DFT results

Q: What does r²SCAN+rVV10 give for BaSrMgSbAs (Cmc2_1)?
A: The ΔHf is -1.2 eV atom⁻¹.

Task: estimate the hybrid DFT (HSE06) result for Ca4LaO4N (I4/m).
Answer: ΔHf -2.6 eV atom⁻¹

Task: estimate the DFT (r2SCAN) result for FePd2Te2 (P2_1/m).
Answer: ΔHf -0.3 eV atom⁻¹

Task: estimate the hybrid DFT (HSE06) result for Zr2Ti2IrCu (P4/mmm).
Answer: ΔHf -0.5 eV atom⁻¹

Q: What does DFT (LDA) give for La6Ga2NO (Fm-3m)?
A: The ΔHf is -1.3 eV atom⁻¹.

Task: estimate the DFT (r2SCAN) result for In3S4 (P-3m1).
Answer: ΔHf -0.6 eV atom⁻¹

Q: What does DFT (r2SCAN) give for MgRh3B (P6_3/mmc)?
A: The ΔHf is -0.4 eV atom⁻¹.

Q: What does DFT-PBEsol give for Cd2Sn2As3P (Fmm2)?
A: The ΔHf is -0.1 eV atom⁻¹.

Task: estimate the DFT (r2SCAN) result for InGa3Te4 (I422).
Answer: ΔHf -0.3 eV atom⁻¹

Task: estimate the DFT (r2SCAN) result for HfHgAl (P2/m).
Answer: ΔHf -0.2 eV atom⁻¹

Q: What does DFT (r2SCAN) give for TaIrB (Pmma)?
A: The ΔHf is -0.7 eV atom⁻¹.

Task: estimate the r²SCAN+U result for AgNiNpO6 (P-31c).
Answer: ΔHf -1.6 eV atom⁻¹

Q: What does r²SCAN+rVV10 give for Ag2ZnIn2S5 (Cm)?
A: The ΔHf is -0.6 eV atom⁻¹.

Task: estimate the r²SCAN+rVV10 result for KLiPuCl6 (P-31c).
Answer: ΔHf -2.2 eV atom⁻¹

Q: What does DFT (r2SCAN) give for Ir4BiAs3S4 (R3)?
A: The ΔHf is -0.6 eV atom⁻¹.

Q: What does DFT (r2SCAN) give for Zr4Rh12P (Im-3m)?
A: The ΔHf is -0.8 eV atom⁻¹.

Task: estimate the hybrid DFT (HSE06) result for ScAgSSe (R3m).
Answer: ΔHf -1.4 eV atom⁻¹

Task: estimate the DFT (r2SCAN) result for Co3PdPt4 (Cmmm).
Answer: ΔHf -0.1 eV atom⁻¹

Q: What does r²SCAN+D3(BJ)+SOC give for Zr2CdN (Cmcm)?
A: The ΔHf is -1.1 eV atom⁻¹.

Q: What does hybrid DFT (HSE06) give for KCu9MgMnSb4S13 (C2)?
A: The ΔHf is -0.5 eV atom⁻¹.

Task: estimate the r²SCAN+rVV10 result for Rb2CaPbSb2 (Ibam).
Answer: ΔHf -0.7 eV atom⁻¹

Task: estimate the SevenNet-0 (machine-learned potential) result for CsLi2BiBr6 (R-3).
Answer: ΔHf -1.4 eV atom⁻¹

Task: estimate the DFT (r2SCAN) result for Mn2FeH5 (P4/nmm).
Answer: ΔHf 0.0 eV atom⁻¹

Task: estimate the r²SCAN+U result for CrTiSbO6 (P4_2nm).
Answer: ΔHf -2.4 eV atom⁻¹

Task: estimate the DFT (r2SCAN) result for Rb2Mo(O2)4 (P2_1/c).
Answer: ΔHf -1.2 eV atom⁻¹

Task: estimate the DFT (r2SCAN) result for FePd3As2 (C2/m).
Answer: ΔHf -0.3 eV atom⁻¹

Q: What does hybrid DFT (HSE06) give for In4Te3 (R-3m)?
A: The ΔHf is -0.3 eV atom⁻¹.
As measured, In4Te3 (Pnnm) has a formation enthalpy of -235.5 kJ/mol (powder, 298.15 K, bomb calorimetry of the reaction with Te to InTe).

Task: estimate the r²SCAN+rVV10 result for La6Sb2TeS3 (C2/m).
Answer: ΔHf -2.0 eV atom⁻¹

Q: What does PBE0 give for BeCl2 (I-43m)?
A: The ΔHf is -1.5 eV atom⁻¹.
As measured, BeCl2 (phase not stated) has a formation enthalpy of -471 kJ/mol (298 K).

Task: estimate the hybrid DFT (HSE06) result for Ag3Y6Al2In (Immm).
Answer: ΔHf -0.5 eV atom⁻¹

Task: estimate the LAK result for Na2Ti2Sb2O (I4/mmm).
Answer: ΔHf -1.2 eV atom⁻¹

Task: estimate the DFT (r2SCAN) result for Ti2PdCuGa2 (P-6m2).
Answer: ΔHf -0.5 eV atom⁻¹